{"compound": "hexagonal lanthanum(III) bromide", "system": "structure relaxed with r2SCAN+rVV10", "method": "PBE0", "calculated band-gap energy [eV]": 5.37, "measured": "band gap = 5.9 eV"}
{"compound": "tetragonal Sr₂MgZn₃Ge₄", "space_group": "P-4m2", "method": "r²SCAN", "⟨V_Bader⟩(Sr) [Å3]": 19.2, "⟨V_Bader⟩(Mg) [Å3]": 6.7, "⟨V_Bader⟩(Zn) [Å3]": 17.6, "⟨V_Bader⟩(Ge) [Å3]": 27.8}
{"compound": "monoclinic TiSn₃O₈", "space_group": "P2", "method": "r2SCAN+rVV10", "mean atomic volume [Å3/atom]": 11.4}
{"compound": "La2Au3GaAl4", "space_group": "P-4m2", "method": "r²SCAN", "phonon energy at which the cumulative resistivity at 77 K reaches 50% of its total [meV]": 9.7}
{"compound": "orthorhombic SrY₂S₄", "space_group": "Cmcm", "system": "free holes", "method": "HSE06 with spin–orbit coupling", "S (600 K, doping 1e+18 cm⁻³) [uV/K]": 632, "S (600 K, doping 1e+19 cm⁻³) [uV/K]": 435, "S (600 K, doping 1e+20 cm⁻³) [uV/K]": 246, "S (600 K, doping 1e+21 cm⁻³) [uV/K]": 99}
{"compound": "monoclinic Ba₃Be₂O₅", "space_group": "P2₁/c", "method": "r²SCAN", "valence-band separation Ev1 − Ev2 [eV]": 0.04}
{"compound": "triclinic Na₃GaO(O₂)₂", "space_group": "P-1", "method": "r²SCAN", "crystal density [g/cm3]": 3.15, "formation energy ΔEcp relative to the most competing phases [meV atom⁻¹]": 169, "cohesive energy (E_coh) [eV/atom]": 3.55}
{"compound": "cubic sodium thioarsenite", "space_group": "P2₁3", "system": "sulfur self-interstitial", "method": "r2SCAN with HSE06 band edges", "remark": "further charges may be stable", "ZPL of the conduction-band-to-defect transition (initial charge state +1) [eV]": 2.91, "lattice relaxation energy for electron capture by the +1 charge state [eV]": 0.55, "average vibrational quantum for electron capture by a centre of charge +1 [meV]": 28, "Huang–Rhys factor (lower bound) for electron capture in the +1 charge state": 19.2, "classical barrier height Eb for radiationless electron capture at defect charge +1 [eV]": 2.56, "free-to-bound emission peak (radiative electron capture, initial q = +1) [eV]": 2.36}
{"compound": "SrGaAl3", "space_group": "I4mm", "method": "r²SCAN", "interband ε2 averaged over 800–2500 nm": 22}
{"compound": "monoclinic Mg₄TaPN₆", "space_group": "Cm", "method": "HSE", "remark": "doubtful: it includes the strain energy of another functional's geometry", "E_f [eV/atom]": -1.04}
{"compound": "monoclinic Cs₆I₅", "space_group": "C2/m", "method": "r2SCAN+rVV10", "electron population outside the atomic regions per formula unit": 0.42}
{"compound": "La(111) on SiC(110) (zinc blende structure)", "method": "r2SCAN+rVV10 with HSE06 band edges", "n-type Schottky barrier [eV]": 0.71}